{"formula": "TiCoIrZn", "sg": "#216", "xc": "DFT-r2SCAN", "largest spin moment within a sphere [μB]": 1.14}
{"formula": "CrSbS4", "sg": "#12", "xc": "r²SCAN+rVV10", "largest spin moment within a sphere [μB]": 2.67}
{"formula": "Fe2SiO4", "sg": "Pnma", "experimental value": "ordered moment 4.27 μB (olivine, for Fe, 40 K, neutron powder diffraction)", "xc": "r²SCAN+U", "largest spin moment within a sphere [μB]": 3.49, "mean spin splitting in the top 1 eV of filled states [eV]": 0.004, "mean spin splitting in the bottom 1 eV of empty states [eV]": 0.008, "best other order less best altermagnet [meV per magnetic atom]": 1.4}
{"formula": "K2PaMoO6", "sg": "I4/mmm", "xc": "DFT-r2SCAN", "largest spin moment within a sphere [μB]": 0.45}
{"formula": "vacancy-ordered double perovskite cesium hexachlorotechnetate(IV)", "sg": "#225", "xc": "r²SCAN+rVV10", "largest spin moment within a sphere [μB]": 2.07}
{"formula": "Sc4FeAg", "sg": "#15", "xc": "DFT-r2SCAN", "largest spin moment within a sphere [μB]": 1.79}
{"formula": "Ba2CrPaS6", "sg": "#14", "xc": "DFT-r2SCAN", "largest spin moment within a sphere [μB]": 2.68, "mean spin splitting in the top 1 eV of filled states [eV]": 0.017, "mean spin splitting in the bottom 1 eV of empty states [eV]": 0.008, "best other order less best altermagnet [meV per magnetic atom]": -0.4}
{"formula": "Mg14MnVO16", "sg": "P4/mmm", "xc": "r²SCAN+U", "largest spin moment within a sphere [μB]": 4.15}
{"formula": "tavorite iron(III) sulfate fluoride", "sg": "#2", "experimental value": "Fe(SO4)F (C2/c): ordered moment 4.32 μB (for Fe, at 2 K, by neutron diffraction)", "xc": "r²SCAN+U", "largest spin moment within a sphere [μB]": 4.04}
{"formula": "Hf3Mn2Fe7", "sg": "#166", "xc": "DFT-r2SCAN", "largest spin moment within a sphere [μB]": 3.09}
{"formula": "NaFeBr4", "sg": "#62", "xc": "r²SCAN+U+rVV10", "largest spin moment within a sphere [μB]": 3.88, "best other order less best altermagnet [meV per magnetic atom]": -7.2}
{"formula": "CsGdZnTe3", "sg": "#63", "xc": "r²SCAN+rVV10", "largest spin moment within a sphere [μB]": 7.02, "best other order less best altermagnet [meV per magnetic atom]": -1.0}
{"formula": "Zr2Co3", "sg": "#43", "xc": "DFT-r2SCAN", "largest spin moment within a sphere [μB]": 1.77, "best other order less best altermagnet [meV per magnetic atom]": -41}
{"formula": "CdCoPuO6", "sg": "#163", "xc": "r²SCAN+U", "largest spin moment within a sphere [μB]": 1.31}
{"formula": "PbRhTeO6", "sg": "#163", "xc": "DFT-r2SCAN", "largest spin moment within a sphere [μB]": 0.46}
{"formula": "CrSbO5", "sg": "C2/c", "xc": "r²SCAN+U", "largest spin moment within a sphere [μB]": 0.76}
{"formula": "YMnB4", "sg": "#55", "xc": "DFT-r2SCAN", "largest spin moment within a sphere [μB]": 2.22, "best other order less best altermagnet [meV per magnetic atom]": -1.1}
{"formula": "ScCo6Ga6", "sg": "#71", "xc": "DFT-r2SCAN", "largest spin moment within a sphere [μB]": 1.70, "best other order less best altermagnet [meV per magnetic atom]": -87}
{"formula": "V5As3", "sg": "I4/mcm", "xc": "DFT-r2SCAN", "largest spin moment within a sphere [μB]": 1.11, "mean spin splitting in the top 1 eV of filled states [eV]": 0.018, "mean spin splitting in the bottom 1 eV of empty states [eV]": 0.021, "largest spin polarisation of a current [%]": 0.0, "best other order less best altermagnet [meV per magnetic atom]": 15}
{"formula": "V5Cr4Zn", "sg": "P4/mmm", "xc": "DFT-r2SCAN", "largest spin moment within a sphere [μB]": 1.74}
{"formula": "EuCuTeO6", "sg": "P-31c", "xc": "DFT-r2SCAN", "largest spin moment within a sphere [μB]": 6.00, "best other order less best altermagnet [meV per magnetic atom]": -10}
{"formula": "Ca3OsN3", "sg": "#176", "xc": "DFT-r2SCAN", "largest spin moment within a sphere [μB]": 0.53}
{"formula": "Rb3Ag2NiCl9", "sg": "#164", "xc": "r²SCAN+U+rVV10", "largest spin moment within a sphere [μB]": 1.57}
{"formula": "CuReF6", "sg": "P-1", "xc": "DFT-r2SCAN", "largest spin moment within a sphere [μB]": 1.32}
{"formula": "CuMg3O4", "sg": "#65", "xc": "r²SCAN+U", "largest spin moment within a sphere [μB]": 0.71}
{"formula": "Mg3CoO4", "sg": "Cmmm", "xc": "r²SCAN+U", "largest spin moment within a sphere [μB]": 2.61}
{"formula": "YAg7F12", "sg": "P-1", "xc": "DFT-r2SCAN", "largest spin moment within a sphere [μB]": 0.50}
{"formula": "TlVAsI6", "sg": "#149", "xc": "r²SCAN+U+rVV10", "largest spin moment within a sphere [μB]": 2.66}
{"formula": "Ba2TiO3F", "sg": "#129", "xc": "r²SCAN+U", "largest spin moment within a sphere [μB]": 0.65}
{"formula": "Co4Ir5", "sg": "I4/mmm", "xc": "DFT-r2SCAN", "largest spin moment within a sphere [μB]": 1.97, "best other order less best altermagnet [meV per magnetic atom]": -118}
{"formula": "Cu2CrSiS4", "sg": "#121", "xc": "DFT-r2SCAN", "largest spin moment within a sphere [μB]": 3.37}
{"formula": "NaAg2AlF8", "sg": "C2/m", "xc": "DFT-r2SCAN", "largest spin moment within a sphere [μB]": 0.56}